compound, symmetry, case, functional, remark, result, measured
CaRhNiSi2, I-4m2, "neutral rhodium antisite on the silicon site, 25 atoms per supercell", PBEsol, -, density of states within about 0.4 eV of the Fermi level 0.526 states/eV per atom, -
Ti6Nb3NiPd2, Cmmm, shear strain of +3.38% between the [100] and [001] directions, r²SCAN, -, density of states within about 0.4 eV of the Fermi level 0.993 states/eV per atom; energy relative to the unstrained cell 3.600 meV/atom; shear stress 2.115 GPa, -
HfNb3PdIn, P1, -, BLYP, -, density of states within about 0.4 eV of the Fermi level 0.789 states/eV per atom, -
TaCoAl5, P4/mmm, "neutral tantalum antisite on the aluminum site (12-fold site), 28 atoms per supercell", SCAN+rVV10, -, density of states within about 0.4 eV of the Fermi level 0.440 states/eV per atom, -
Ta2VMn3, P63/mmc, -, r²SCAN, doubtful, density of states within about 0.4 eV of the Fermi level 0.781 states/eV per atom; spin polarisation near the Fermi level 26.11 %; largest spin moment on one atom 2.180 μB, -
AlB2-type manganese diboride, -, "manganese-site lithium, 1-in-8 replacement", r2SCAN+rVV10, not the ground state, density of states within about 0.4 eV of the Fermi level 0.290 states/eV per atom; spin polarisation near the Fermi level -0.57 %; net spin moment of the cell 14.59 μB; largest spin moment on one atom 2.908 μB, -
TiCo2Sn, I4/mmm, -, r²SCAN, -, density of states within about 0.4 eV of the Fermi level 0.249 states/eV per atom; spin polarisation near the Fermi level 73.57 %; highest zone-centre vibration of the computed cell 271.2 cm⁻¹; largest spin moment on one atom 1.242 μB, "TiCo2Sn (Fm-3m): ordered moment = 1.03 μB (for Co, Moment per Co)"
Ge4Si5C3, P3m1, -, PBEsol, -, density of states within about 0.4 eV of the Fermi level 0.205 states/eV per atom, -
Hf6TeSe3, Amm2, -, HSE06+D3(BJ), -, density of states within about 0.4 eV of the Fermi level 0.284 states/eV per atom; energy of mixing from Hf3Te2 and Hf3Se2 in the I4/mmm structure 11.67 meV/atom, -
Ba3Ca, Fm-3m, "neutral calcium self-interstitial, 32 atoms per supercell", HISS, -, density of states within about 0.4 eV of the Fermi level 1.233 states/eV per atom, -
Mo5Ag2, I4/mmm, "neutral silver vacancy, 35 atoms per supercell", v2-sregTM, -, density of states within about 0.4 eV of the Fermi level 0.728 states/eV per atom, -
Pt6Cu5Al, C2/m, -, HSE06, -, density of states within about 0.4 eV of the Fermi level 0.330 states/eV per atom, -
MgLa2Co2, Cmmm, without spin polarization, optB88-vdW, -, density of states within about 0.4 eV of the Fermi level 1.283 states/eV per atom, -
TiBi4, C2/c, -, PBEsol, -, density of states within about 0.4 eV of the Fermi level 0.777 states/eV per atom, -
Ag5Au3O8, P-1, -, SOGGA11, -, density of states within about 0.4 eV of the Fermi level 0.312 states/eV per atom, -
NbVReMoB4, Amm2, -, rMS-RPBEl, -, density of states within about 0.4 eV of the Fermi level 0.421 states/eV per atom, -
Ta5Nb3Mn4In4, I4mm, under 7.5 GPa, vdW-DF2, -, density of states within about 0.4 eV of the Fermi level 0.763 states/eV per atom, -
La2Ag3CuSn4, P-4m2, "neutral silver antisite on the tin site (site 2 of 3), 30 atoms per supercell", PBEsol, -, density of states within about 0.4 eV of the Fermi level 0.401 states/eV per atom, -
MgYAlGe2, P3m1, "germanium-site arsenic (next to 1 Al, 3 Mg and 3 Y), 1-in-12 replacement", HSE06, doubtful, density of states within about 0.4 eV of the Fermi level 0.136 states/eV per atom, -
YGe3, I4/mmm, on the lattice of YSi3, r²SCAN, doubtful, density of states within about 0.4 eV of the Fermi level 0.372 states/eV per atom, -
La2Sc2In2O, I4/mmm, -, r2SCAN-L, "doubtful: the average over energy may be far from the value at the Fermi level itself, and can even change the other way", density of states within about 0.4 eV of the Fermi level 0.627 states/eV per atom, -
ZrCo3Si2, C2/m, -, HISS, -, density of states within about 0.4 eV of the Fermi level 0.333 states/eV per atom, -
Ba4PdCuZn2, P-6m2, -, r²SCAN, -, density of states within about 0.4 eV of the Fermi level 0.839 states/eV per atom, -
Hf3ZrTiSe9Cl, -, "2D sheet, dopants on nearby sites", HSE06, -, density of states within about 0.4 eV of the Fermi level 0.267 states/eV per atom, -